Calculated properties

Hf3Ti2Ir3 in #193 / DFT-r2SCAN / cell volume per atom: 17.5 A^3/atom
CaYCuS3 in #62 / DFT-r2SCAN / cell volume per atom: 20.6 A^3/atom
NiSe2 in #164 / r2SCAN+rVV10 / cell volume per atom: 18.1 A^3/atom; vs expt.: NiSe2 (Pa-3): volume = 17.65 Å³/atom (diffraction)
Ni3HgGa2 in #123 / DFT-r2SCAN / cell volume per atom: 13.1 A^3/atom
MnFeCo2Ni in #42 / SevenNet-0 (machine-learned potential) (remark: doubtful: it relaxed to a cell whose proportions differ from the given one's by over 8%) / cell volume per atom: 10.8 A^3/atom
Ga4As3P in #38 / PET-OMat-S+D3(BJ) (machine-learned potential) / cell volume per atom: 23.5 A^3/atom
La5Sn3O in P63/mcm / DFT-r2SCAN / cell volume per atom: 29.3 A^3/atom
B7P2As3Sb2 in #160 / DFT-r2SCAN / cell volume per atom: 14.3 A^3/atom
Pt2CoPdNi4Si4 in #38, under biaxial strain of +0.5% in the (001) plane / SOGGA11 / cell volume per atom: 13.0 A^3/atom
Na3Pa2PuTe6 in #12 / r2SCAN+rVV10 / cell volume per atom: 31.7 A^3/atom
Ti5C4N in Immm / DFT-r2SCAN / cell volume per atom: 10.0 A^3/atom
NiCO3 in #167 / RPBE / cell volume per atom: 9.7 A^3/atom; vs expt.: volume = 9.05 Å³/atom (diffraction)
Hg3ZnSTe3 in R3m, +1.2% biaxial strain in the (11-20) plane / DFT-HSE06 / cell volume per atom: 31.6 A^3/atom
Y3Pt2Ag3 in P-62m / DFT-PBEsol / cell volume per atom: 21.1 A^3/atom
Mg6Zn2Sn in #71 / DFT-r2SCAN / cell volume per atom: 20.9 A^3/atom
CsMgSbBr6 in #149, at 6 GPa / DFT-r2SCAN / cell volume per atom: 30.6 A^3/atom